compound  symmetry  theory  result  lab value
tetragonal ScAuSb₂  P4/nmm  r2SCAN  convex hull distance ΔE_hull 107 meV/atom; atomization energy per atom 3.64 eV/atom; electronic DOS g(EF) 0.29 per eV per atom; unenhanced Sommerfeld coefficient γ 2.72 mJ/(mol K²); D_calc 8.96 g cm⁻³; formation energy E_f calculated with spin–orbit coupling (SOC) -0.500 eV/atom  -
monoclinic CuZn₂F₈  C2/m  r2SCAN  convex hull distance ΔE_hull 71 meV/atom; atomization energy per atom 3.21 eV/atom; electronic DOS g(EF) 0.21 per eV per atom; unenhanced Sommerfeld coefficient γ 5.3 mJ/(mol K²); D_calc 4.67 g cm⁻³  -
monoclinic MnPd₆In₃  P2₁/m  r2SCAN  convex hull distance ΔE_hull 50 meV/atom; atomization energy per atom 4.03 eV/atom; electronic DOS g(EF) 0.31 per eV per atom; unenhanced Sommerfeld coefficient γ 7.4 mJ/(mol K²); D_calc 10.51 g cm⁻³  -
orthorhombic Sr₂LaSi₄  Immm  r2SCAN  convex hull distance ΔE_hull 21 meV/atom; atomization energy per atom 4.34 eV/atom; electronic DOS g(EF) 0.48 per eV per atom; unenhanced Sommerfeld coefficient γ 7.84 mJ/(mol K²); D_calc 4.09 g cm⁻³  -
monoclinic Y₄IrTe₂S  P2/m  r²SCAN+rVV10  convex hull distance ΔE_hull 37 meV/atom; atomization energy per atom 5.72 eV/atom; electronic DOS g(EF) 0.57 per eV per atom; unenhanced Sommerfeld coefficient γ 10.72 mJ/(mol K²); D_calc 6.66 g cm⁻³; formation energy E_f calculated with spin–orbit coupling (SOC) -1.580 eV/atom  -
tetragonal MgPd₂Al  P4/mmm  r2SCAN  convex hull distance ΔE_hull 10 meV/atom; atomization energy per atom 4.20 eV/atom; electronic DOS g(EF) 0.37 per eV per atom; unenhanced Sommerfeld coefficient γ 3.44 mJ/(mol K²); D_calc 7.40 g cm⁻³  -
orthorhombic La₄AuTe₃  Cmmm  r²SCAN+rVV10  convex hull distance ΔE_hull 23 meV/atom; atomization energy per atom 5.11 eV/atom; electronic DOS g(EF) 0.71 per eV per atom; unenhanced Sommerfeld coefficient γ 13.44 mJ/(mol K²); D_calc 7.15 g cm⁻³; formation energy E_f calculated with spin–orbit coupling (SOC) -1.582 eV/atom  -
Bi3Se4  R-3m  r²SCAN+rVV10  convex hull distance ΔE_hull 76 meV/atom; atomization energy per atom 2.98 eV/atom; electronic DOS g(EF) 0.37 per eV per atom; unenhanced Sommerfeld coefficient γ 6.16 mJ/(mol K²); D_calc 7.69 g cm⁻³; formation energy E_f calculated with spin–orbit coupling (SOC) -0.289 eV/atom  formation enthalpy = -204.5 kJ/mol (powder, 298 K, EMF of concentration cells)